Calculated properties

We ran PET-OMat-S (machine-learned potential) on SrMgAg2Si2 [P-3m1] and found that its average volume per atom is 21.1 Å^3/atom.

We ran DFT-r2SCAN on Au2MnPd [I-4m2] and found that its ε1 at 633 nm is -1.8 and its ε2 at 633 nm is 17.

When Nb5Ru [P4/mmm] is calculated with DFT-HSE06, the lowest ω_opt(Γ) (< 0 if imaginary) is 84.40 cm^-1.

When Ag3LaSi2 [C2/m] is calculated with DFT-r2SCAN, the mean Bader charge on lanthanum atoms is 1.56 e, the mean Bader charge on silver atoms is -0.25 e and the mean Bader charge on silicon atoms is -0.40 e.

We ran r²SCAN+rVV10 on C5H4O2N4 [P-1] and found that its incompressibility is 21 GPa.

When FeNiPt4 [Cmmm] is calculated with DFT-r2SCAN, the d(log moment)/d(log volume) is 0.45 and the hydrostatic bulk modulus is 241 GPa.

We ran DFT-r2SCAN on half-Heusler HfIrSb [F-43m] and found that its enthalpy of formation is -1.04 eV atom⁻¹.

We ran r²SCAN + SOC on holes in Ca3W2N6 [I4/mmm] (remark: The undoped crystal's own electrons and holes change the coefficient by 10 μV/K or more up to 10²¹ per cm³ at 300 K, up to 10²¹ at 600 K and up to 10²¹ at 900 K, and the second set's often at heavier doping and lower temperature too. Those values hang on the overlap, and on giving electrons and holes the same relaxation time. r2SCAN can close a real gap. HSE06 gives these bands no gap) and found that its thermopower S with 1e+18 carriers/cm³ at 900 K is 5 μV/K, its thermopower S with 1e+19 carriers/cm³ at 900 K is 5 μV/K, its thermopower S with 1e+20 carriers/cm³ at 900 K is 6 μV/K and its thermopower S with 1e+21 carriers/cm³ at 900 K is 10 μV/K.

When tetragonal yttrium disilicide (+0.5% biaxial strain in the (001) plane) is calculated with r²SCAN-L, the average volume per atom is 19.1 Å^3/atom. When unstrained YSi2 (P6/mmm) is measured, the volume is 17.53 Å³/atom (diffraction).

When Pd3Pt6ScY2 [C2/m] (-0.75% biaxial strain in the (010) plane) is calculated with PET-MAD-S 1.6 (machine-learned potential), the strain energy per atom is 1.417 meV/atom and the average in-plane stress (σxx + σyy)/2 (tensile > 0) is -1.810 GPa.

We ran DFT-r2SCAN on Eu-151 Moessbauer spectrometry of As2EuNaO7 [C2] and found that its Eu isomer shift relative to EuF3 is 2.1 mm/s.

When the Ag2BaGeS4 (001) surface [I222] (11.9 Å film) is calculated with PBEsol+D3(BJ), the E_vac − E_VBM is 5.13 eV.

When the O8Ta2Zn3 (110) surface [C2/c] (terminated by 2 O over Zn, from the bulk band edges) is calculated with DFT-HSE06, the E_vac − E_VBM is 8.47 eV.

We ran DFT-r2SCAN on Ag4Mg5Sr2 [Immm] and found that its Mg–Ag nearest-neighbor distance is 2.77 Å and its Sr–Ag nearest-neighbor distance is 3.14 Å.

When B-tantalum(V) oxide [C2/c] (+1% biaxial strain in the (001) plane) is calculated with evGW0@r²SCAN, the theoretical direct band gap is 5.065 eV. As measured, unstrained Ta2O5 (Amm2) has a band gap of 4.0 eV (powder, diffuse reflectance).

We ran HSE06 + SOC on conduction electrons in elpasolite BiF6KRb2 (remark: The electrons are so heavy that they may hop rather than move in bands, which the calculation assumes) and found that its thermopower S with 1e+18 carriers/cm³ at 300 K is -775 μV/K, its thermopower S with 1e+19 carriers/cm³ at 300 K is -576 μV/K, its thermopower S with 1e+20 carriers/cm³ at 300 K is -378 μV/K and its thermopower S with 1e+21 carriers/cm³ at 300 K is -176 μV/K.

When GaPY2 [Cmcm] is calculated with DFT-r2SCAN, the D_calc is 4.90 g/cm3, the energy above the convex hull of competing phases is 12 meV/atom, the cohesion energy is 4.92 eV atom⁻¹ and the electronic density of states at the Fermi level N(EF) is 0.41 per eV per atom.

We ran r²SCAN+rVV10 on BiLa2 [I4/mmm] and found that its plasma frequency ωp is 2.83 eV, its rms Fermi velocity ⟨v_F²⟩^(1/2) is 3.60 ×10⁵ m/s, its ωp,min is 1.47 eV and its largest principal value of ωp is 3.31 eV.

We ran DFT-r2SCAN on EuRhF6 [Fm-3m] and found that its electron occupation of the 2p subshell per fluorine atom is 5.5 and its DOS-weighted average of E − E_VBM over occupied F 2p states is -4.16 eV.

We ran HSE03 on substitutional Al on the Zn site in Rh4Sc2SnZn [R-3m] (1 in 4) and found that its density of states within about 0.4 eV of the Fermi energy is 0.328 states/eV per atom.

We ran r²SCAN+rVV10 on BaS4Tm2 [Pnma] and found that its incompressibility is 71 GPa.

We ran r²SCAN+U+rVV10 on I5Li2Mn [Cm] and found that its ΔE to next VB (same spin) is 0.06 eV.

When MgO4Te [P21/c] is calculated with DFT-r2SCAN, the average volume per atom is 11.2 Å^3/atom.

We ran B1WC on ordered Zn0.5Hg0.5Te0.5Se0.5 [Cm] and found that its theoretical direct band gap is 0.630 eV.

When NbV2W9 [Immm] is calculated with DFT-HSE06, the average volume per atom is 15.5 Å^3/atom.

We ran PBEsol+U on NiTa2O6 (nickel tantalate) [Cmmm] (remark: not the ground state) and found that its total magnetic moment per atom is 0.22 Bohr magnetons per atom.

When conduction electrons in Cl6Pb2Pd [P21/c] is calculated with HSE06 + SOC (remark: The electrons are so heavy that they may hop rather than move in bands, which the calculation assumes), the thermopower S with 1e+18 carriers/cm³ at 900 K is -773 μV/K, the thermopower S with 1e+19 carriers/cm³ at 900 K is -575 μV/K, the thermopower S with 1e+20 carriers/cm³ at 900 K is -376 μV/K and the thermopower S with 1e+21 carriers/cm³ at 900 K is -169 μV/K.

When B6CaFe12 [R-3m] is calculated with DFT-r2SCAN, the enthalpy of formation is -0.14 eV atom⁻¹.

When Pt5V4Zn [P4/mmm] is calculated with DFT-r2SCAN, the N(EF) including spin-orbit coupling is 0.62 per eV per atom and the cohesive energy including spin-orbit coupling is 5.20 eV atom⁻¹.

When Cu2LiSe2 [P-4m2] is calculated with DFT-r2SCAN, the total magnetic moment per atom is 0.00 Bohr magnetons per atom.

We ran DFT-r2SCAN on LaBSe3 [Pna21] (remark: signs depend on the cell's orientation) and found that its piezoelectric charge constant (d15) is -10.2 pC/N, its piezoelectric charge constant (d24) is -3.7 pC/N, its piezoelectric charge constant (d31) is -5.9 pC/N, its piezoelectric charge constant (d32) is -0.3 pC/N and its piezoelectric charge constant (d33) is 3.9 pC/N.

We ran DFT-r2SCAN on the AuIn2Y (100) surface [I4/mmm] and found that its work function is 3.90 eV.